Calculated properties

1. cubic BaSi₂, +0.75% (001) biaxial strain: SevenNet-0 (machine-learned potential) (remark: without LO-TO splitting) maximum zone-center phonon frequency (no LO-TO splitting) 266 cm-1 [measured: BaSi2 (orthorhombic, Pnma): highest zone-centre phonon = 486 cm⁻¹ (film, Raman microscopy)]
2. hexagonal LaAgAs in P6₃/mmc, No. 194: PET-MAD-S 1.6 (machine-learned potential) (remark: without LO-TO splitting) maximum zone-center phonon frequency (no LO-TO splitting) 170 cm-1
3. cubic V₃CuN in Pm3̄m, No. 221, using the Co₃CuN cell parameters: DFT-r2SCAN (remark: without LO-TO splitting) maximum zone-center phonon frequency (no LO-TO splitting) 919 cm-1
4. Ga3BP3Sb in Amm2: PET-OMat-S (machine-learned potential) (remark: without LO-TO splitting) maximum zone-center phonon frequency (no LO-TO splitting) 597 cm-1
5. Zn4Si2O7(OH)2·H2O in Imm2: DFT-r2SCAN (remark: without LO-TO splitting) maximum zone-center phonon frequency (no LO-TO splitting) 3725 cm-1
6. triclinic ZrAuBr₆ in P1̄, No. 2: r2SCAN+D3(BJ) (remark: without LO-TO splitting) maximum zone-center phonon frequency (no LO-TO splitting) 246 cm-1
7. Sc2HfInC in P4/mmm, +0.5% uniaxial strain along [110]: DFT-PBEsol (remark: without LO-TO splitting) maximum zone-center phonon frequency (no LO-TO splitting) 554 cm-1
8. hexagonal YCo₃B₂ in P6/mmm, No. 191, at 15 GPa: PET-OMat-S (machine-learned potential) (remark: without LO-TO splitting) maximum zone-center phonon frequency (no LO-TO splitting) 674 cm-1
9. hexagonal PrNiGe in P6₃/mmc, No. 194: PET-OMat-S (machine-learned potential) (remark: doubtful: it relaxed to a cell whose proportions differ from the given one's by over 8%; without LO-TO splitting) maximum zone-center phonon frequency (no LO-TO splitting) 242 cm-1
10. hexagonal BaAuCu in P6̄m2, No. 187: PET-OMat-S (machine-learned potential) (remark: without LO-TO splitting) maximum zone-center phonon frequency (no LO-TO splitting) 135 cm-1
11. YSc2AlN4 in R-3m, +1.6% biaxial strain in the (10-10) plane: DFT-HSE06 (remark: without LO-TO splitting) maximum zone-center phonon frequency (no LO-TO splitting) 691 cm-1
12. tetragonal Rb₂HgF₅ in P4/mmm, No. 123: HSE12 (remark: without LO-TO splitting) maximum zone-center phonon frequency (no LO-TO splitting) 460 cm-1
13. rhombohedral Ta₂MoN₃ in R32, No. 155, uniaxially strained by +2% along [0001], zero transverse strain: HISS (remark: without LO-TO splitting) maximum zone-center phonon frequency (no LO-TO splitting) 604 cm-1
14. FeCo3Ni3 in R3m: MACE-MPA-0 (machine-learned potential) (remark: without LO-TO splitting) maximum zone-center phonon frequency (no LO-TO splitting) 260 cm-1
15. HfMoN2 in Pmma: PET-OMAD-S (machine-learned potential) (remark: without LO-TO splitting) maximum zone-center phonon frequency (no LO-TO splitting) 655 cm-1
16. triclinic YVS₄ in P1̄, No. 2, at 2 GPa: rVV10 (remark: without LO-TO splitting) maximum zone-center phonon frequency (no LO-TO splitting) 519 cm-1